Simulation summary

* Mg4CuIn intermetallic (C2/c): r2SCAN meta-GGA copper 3d density of states at the Fermi energy per eV per copper atom 0.057, indium 5s density of states at the Fermi energy per eV per indium atom 0.080, indium 5p density of states at the Fermi energy per eV per indium atom 0.52
* magnesium mercury zinc selenide Mg2HgZnSe4 (I-42m), Se vacancy, Δμ at the growth limit of lowest defect ΔH_f: r²SCAN+rVV10 with HSE06 band edges (remark: further charges may be stable) formation energy E_f of the defect with charge +2 for a Fermi level at the top of the valence band 0.22 eV, formation energy E_f of the defect with charge +1 for a Fermi level at the top of the valence band 1.69 eV, formation energy E_f of the defect with charge 0 for a Fermi level at the top of the valence band 2.06 eV
* ZrAu2Ga intermetallic, slab cut parallel to the (110) plane, ca. 9 Å thick, outermost gold exchanged for silver: DFT-LDA calculated band gap 0.00 eV
* Ti5Mn3 intermetallic (P4/mmm), (001) slab, top layer Ti, then Mn: r2SCAN meta-GGA average surface energy 1.52 J/m², isotropic part of the mean tensile surface stress 3.0 N/m
* YAu5 intermetallic (P-62m): HISS lowest optical-branch frequency at the BZ center (negative for an imaginary mode) 44.36 cm^-1
* C11H16O3 (C2221): r²SCAN+rVV10 effective electron mass in the c direction 12 m₀, effective electron mass in the a direction 14 m₀, electron effective mass m_e* along the b direction 18 m₀
* C14H22Cl4N2NiO10 (P-1): r²SCAN+rVV10 energy above the ground-state hull 217 meV atom⁻¹, atomisation energy per atom 4.47 eV per atom, mass density 1.81 g/cm^3
* barium iron arsenide (I4/mmm), (103) slab, top layer Fe, then As: r2SCAN meta-GGA work function 3.55 eV; vs measured: BaFe2As2 (122-type iron arsenide, I4/mmm): work function 1.8 eV ((001) face, photoemission spectroscopy)
* lanthanum copper tungsten oxide LaCuW2O8 (P-1): r²SCAN+SOC (remark: The undoped crystal's own electrons and holes change the coefficient by 10 μV/K or more up to 10¹⁸ per cm³ at 900 K, and the second set's often at heavier doping and lower temperature too. Those values hang on the gap, and on giving electrons and holes the same relaxation time. r2SCAN usually makes a gap too narrow. HSE06 gives these bands a gap of 2.63 eV) thermoelectric power of the undoped crystal at 900 K -568 μV/K
* strontium bismuth hafnium oxide SrBi2HfO6 (R3): r2SCAN meta-GGA energy above the ground-state hull 103 meV atom⁻¹, atomisation energy per atom 5.34 eV per atom, mass density 8.23 g/cm^3, DFT+SOC formation energy -2.271 eV per atom
* ordered AlP0.8As0.2 (I-4), external pressure of 0.5 GPa: r2SCAN meta-GGA lowest optical-branch frequency at the BZ center (negative for an imaginary mode) 148.6 cm^-1, Tr(κ_L)/3 at 300 K 49.72 W/m·K, lattice thermal conductivity perpendicular to the c axis at 300 K 49.66 W/m·K, κ_ph ∥ c at 300 K 49.84 W/m·K, isotopically pure lattice thermal conductivity κ_pure at 300 K, averaged over x, y and z 49.72 W/m·K
* Zn2CuNiPt2Ti2 (P-4m2): r2SCAN meta-GGA cell volume per atom 13.9 Å3/atom
* In3GaSeS3 (P21/m): r²SCAN+rVV10 formation energy from the elements -0.68 eV per atom
* KHgP3O9 (P212121): r2SCAN meta-GGA calculated band gap 3.76 eV
* YCu2Sn intermetallic (Fm-3m): r2SCAN meta-GGA (remark: doubtful) Fermi velocity averaged over the Fermi surface 9.485 10⁵ m/s
* titanium telluride Ti2Te3 (C2/m), (010) slab, film thickness 3.7 Å: r2SCAN meta-GGA calculated minimum direct band gap 0.363 eV
* La2Ir3PtP4 (P-4m2): r2SCAN meta-GGA magnetization M 0.00 μ_B/atom
* C9H10ClN3O (P-1): r²SCAN+rVV10 number of electrons in occupied 2p states per C atom 2.7, normalized first moment of the occupied C 2p projected density of states about the VBM -5.49 eV, number of electrons in occupied 1s states per H atom 0.7, normalized first moment of the occupied H 1s projected density of states about the VBM -5.88 eV, number of electrons in occupied 2p states per O atom 4.7, normalized first moment of the occupied O 2p projected density of states about the VBM -3.02 eV
* AgAl7 (Fmmm): r2SCAN meta-GGA volume-specific absorption cross-section σ_abs/V of a small sphere in H₂O (400–700 nm) 4.6 μm²/μm³, volume-specific absorption cross-section σ_abs/V of a small sphere in H₂O (700–1350 nm) 1.2 μm²/μm³
* NaCuS (F-43m): r2SCAN meta-GGA cell volume per atom 17.4 Å3/atom
* TiCo3 (R-3m): r2SCAN meta-GGA titanium 3d density of states at the Fermi energy per eV per titanium atom 0.42, cobalt 3d density of states at the Fermi energy per eV per cobalt atom 0.78
* Ba2SnBi2 intermetallic (Immm): r²SCAN+rVV10 (remark: metallic, and in good metals electrons carry most of the heat) Pugh's ductility index (B/G) 1.92, v_l 2.93 km/s, transverse wave speed c_T 1.63 km/s, average sound speed v_avg 1.81 km/s, Θ_D 161 K, minimum lattice thermal conductivity κ_min 0.31 W/m·K
* SrCoHf2N4 (Cmcm): r²SCAN shifted to the HSE06 gap calculated offset of the absorption onset above the band gap 0.44 eV, direct absorption onset at α = 10 μm⁻¹ 1.67 eV, direct contribution to the absorption coefficient at 589 nm 38 per μm, theoretical maximum power conversion efficiency of a 0.5 μm thick solar cell from direct absorption 20.5 %
* In7AlP8 (F-43m), at 600 K: r²SCAN+rVV10 3rd-order/2nd-order force ratio in percent for thermal displacements with classical statistics 25, percentage contribution of four-phonon processes to the scattering of heat-carrying phonons 29